First-principles data

r²SCAN+rVV10 run on Ba₅SrS₆ (space group C2/m) finished: root-mean-square displacement of Ba along one axis at 298 K = 0.099 angstrom, root-mean-square displacement of Sr along one axis at 298 K = 0.101 angstrom, root-mean-square displacement of S along one axis at 298 K = 0.104 angstrom
DFT-r2SCAN run on millerite-type NiSe finished: cell volume per atom = 16.1 Å^3/atom [experiment: NiSe (P63/mmc): volume = 15.51 Å³/atom (diffraction)]
r²SCAN+U run on Fe(SO4)F (space group C2/c) finished: ∂Eg/∂p = 55.4 meV/GPa, calculated dE_g/d ln V = -2.92 eV, d ln M/d ln V = 0.01, B = 52.7 GPa
DFT-r2SCAN run on Ba₂CaO₂F₂ (space group I4/mmm) finished: energy separation ΔE to the next valence band = 0.00 eV
DFT-r2SCAN run on Ca4CuAuN2 (space group Amm2) finished: interband ε2 at 0.5 eV = 9.8, interband ε2 at 0.75 eV = 1.7, interband ε2 at 1 eV = 3.0, interband ε2 at 1.25 eV = 11, interband ε2 at 1.5 eV = 20, interband ε2 at 2 eV = 12
DFT-r2SCAN run on LaCu₃In₂ (space group Cmmm) finished: σ_abs/V for a small spherical nanoparticle in water at λ = 400–700 nm = 21 μm²/μm³, σ_abs/V for a small spherical nanoparticle in water at λ = 700–1350 nm = 5.3 μm²/μm³
DFT-r2SCAN run on Gd2AsO5 (space group P4/n) finished: formation energy = -2.90 eV per atom
r²SCAN+rVV10 run on Ca₂SnBr₆ (space group R3̄m) finished: calcium electric field gradient (Vzz) = 0.85 ×10²¹ V/m², asymmetry parameter of the electric field gradient at Ca = 0.00, magnitude of e²qQ/h at the Ca site = 0.841 MHz, frequency of the uppermost Ca NQR line = 0.180 MHz, tin electric field gradient (Vzz) = 1.43 ×10²¹ V/m², asymmetry parameter of the electric field gradient at Sn = 0.00
DFT-HSE06 run on NaAg₂RhCl₈ (space group P1̄) finished: calculated Eg (direct) = 1.49 eV
r²SCAN+SOC run on CsDyS₂ (space group R3̄m), negative charge carriers (e⁻) finished: thermopower at 300 K for a doping level of 1e+18 cm⁻³ = -512 uV/K, thermopower at 300 K for a doping level of 1e+19 cm⁻³ = -316 uV/K, thermopower at 300 K for a doping level of 1e+20 cm⁻³ = -138 uV/K, thermopower at 300 K for a doping level of 1e+21 cm⁻³ = -36 uV/K
DFT-HSE06 run on SmAgPb (space group P6₃mc), negative charge carriers (e⁻) finished: thermopower at 300 K for a doping level of 1e+18 cm⁻³ = -14 uV/K, thermopower at 300 K for a doping level of 1e+19 cm⁻³ = -14 uV/K, thermopower at 300 K for a doping level of 1e+20 cm⁻³ = -15 uV/K, thermopower at 300 K for a doping level of 1e+21 cm⁻³ = -15 uV/K
r²SCAN+rVV10 run on Al₂SeS₂ (space group I4₁md) finished: bulk modulus K = 34 GPa
DFT-r2SCAN run on KEuPdO₃ (space group C2/m) finished: m(Eu) = 6.05 Bohr magnetons, m(Pd) = -0.04 Bohr magnetons
DFT-HSE06 run on LiAcFeH₆ (space group P3m1), -0.5% axial strain in the [0001] direction finished: average transverse strain = 0.118 %
DFT-r2SCAN run on YNiIrGe₂ (space group P4/nmm) finished: average interband ε₂ between 800 and 2500 nm = 30
DFT-r2SCAN run on Mg₅In₆ (space group C2/m) finished: interband ε2 at 3 eV = 5.8, interband ε2 at 5 eV = 1.2